Simulation summary

compound; symmetry; system; experiment; functional; result
Al2Cd2Se3Te2; P-3m1, trigonal; ε_biax = -3% in the (0001) plane; -; r2SCAN0; theoretical direct gap Eg,dir 2.730 eV
wurtzite cadmium telluride; P63mc, hexagonal; +1.5% biaxial strain parallel to (11-20), zero out-of-plane strain; CdTe (P63mc): band gap 1.47 eV (film, UV-Vis absorption); MS1; theoretical direct gap Eg,dir 0.823 eV
Cd2ZnS3; P63mc; -; -; vdW-DF-cx; theoretical direct gap Eg,dir 1.366 eV
Al3NP2; P3m1, trigonal; ε_biax = -2% in the (0001) plane; -; B3PW91; theoretical direct gap Eg,dir 1.193 eV
B1 zinc oxide; -; -; ZnO (adamantine, P63mc): band gap 3.3 eV (300 K); LDA; theoretical direct gap Eg,dir 2.713 eV
PbCd4S3Se2; C2/m; -; -; HSE06; "theoretical direct gap Eg,dir 1.871 eV; hole effective mass mh* harmonically averaged over directions 0.375 m_0"
double perovskite Ba2NbO6Sc; -; under 4 GPa pressure; -; LDA; theoretical direct gap Eg,dir 2.718 eV
matlockite ClFPb; -; -; optical gap 4.59 eV (single crystal, transmission edge); HSE06; theoretical direct gap Eg,dir 4.571 eV
CaF2; Fm-3m; -1.5% uniaxial strain along [110]; unstrained CaF2 (Fm-3m): smallest direct gap 12.1 eV (far-UV reflectance); CAM-B3LYP; theoretical direct gap Eg,dir 12.90 eV
stannite-type Cu2SiTe4Zn; -; ε_biax = -1.2% in the (100) plane; unstrained Cu2SiTe4Zn (stannite, I-42m): band gap 1.47 eV (300 K, direct); r²SCAN; theoretical direct gap Eg,dir 0.556 eV
AsB4BiSb2; Amm2, orthorhombic; ε_biax = -0.8% in the (001) plane; -; GW (G₀W₀@HSE06); "theoretical direct gap Eg,dir 1.162 eV; optical transition energy (median) 5.457 eV"
AlAsGa2P2; I-4m2, tetragonal; under 1 GPa pressure; -; r²SCAN; theoretical direct gap Eg,dir 1.832 eV
HfZrPdS6; P1; +1% biaxial strain in the (010) plane; -; HSEsol; theoretical direct gap Eg,dir 1.688 eV
stannite-type Cu2HgSnTe4; -; ε_biax = +1.5% in the (100) plane; -; PBE0; theoretical direct gap Eg,dir 0.829 eV
BrHILa; R3m, rhombohedral; under 1 GPa pressure; -; LDA; theoretical direct gap Eg,dir 3.084 eV
C6H8Cl2N2Ni; P2/c; at 6 GPa; -; HSE06; theoretical direct gap Eg,dir 3.603 eV
In2AlP2As; P3m1; -0.5% biaxial strain in the (0001) plane; -; RS-DDH; theoretical direct gap Eg,dir 1.608 eV
antimony pentachloride; P21/c, monoclinic; under 1 GPa pressure; -; HISS; "theoretical direct gap Eg,dir 3.596 eV; hole effective mass mh* harmonically averaged over directions 2.035 m_0"
bismuth sulfobromide; P21/m, monoclinic; sheet, 5 layers thick; BiSBr (Pnma): smallest direct gap 2.03 eV (film, photothermal deflection spectroscopy); HSE06+D3; theoretical direct gap Eg,dir 2.632 eV
Ag4In4S3Se5; P1, triclinic; -; -; GW (G₀W₀@r2SCAN); theoretical direct gap Eg,dir 0.961 eV
Ca2SSe4Zn3; R3m, rhombohedral; -; -; M06-SX; theoretical direct gap Eg,dir 2.530 eV
ZnAlPSe; R3m; +0.8% biaxial strain in the (0001) plane; -; r2SCAN0; theoretical direct gap Eg,dir 4.040 eV
C6H6N4O2; P-1, triclinic; ε_biax = -2% in the (100) plane; -; HISS; theoretical direct gap Eg,dir 4.685 eV
F8MgSrZn2; Cmmm, orthorhombic; ε_biax = +2.4% in the (001) plane; -; PBEsol; theoretical direct gap Eg,dir 4.689 eV
strontium tellurate; Pbcn, orthorhombic; -; -; HISS; theoretical direct gap Eg,dir 5.417 eV
Al4O12Ti2Zr; R-3, rhombohedral; uniaxial strain ε = -1.5% along [11-20]; -; HSE06; theoretical direct gap Eg,dir 5.026 eV
AsBiSeZn; R3m, rhombohedral; same cell size and shape as ZnInAsSe; -; HSE06; theoretical direct gap Eg,dir 1.028 eV
CdF6Sn; P312, trigonal; -; -; HSE06; theoretical direct gap Eg,dir 6.441 eV
Cu3InPbS4; Ama2, orthorhombic; -; -; r2SCANh; "theoretical direct gap Eg,dir 1.728 eV; optical transition energy (median) 5.023 eV"
Al5AsP4; I-4m2, tetragonal; under 2 GPa pressure; -; DD-RSH-CAM; theoretical direct gap Eg,dir 2.504 eV
As4Ge2K3Rb; Cm, monoclinic; uniaxial strain ε = +2% along [100]; -; DD-r2SCANH; theoretical direct gap Eg,dir 2.171 eV
CaLa2O4; Fd-3m, cubic; -; -; sX-LDA; theoretical direct gap Eg,dir 5.038 eV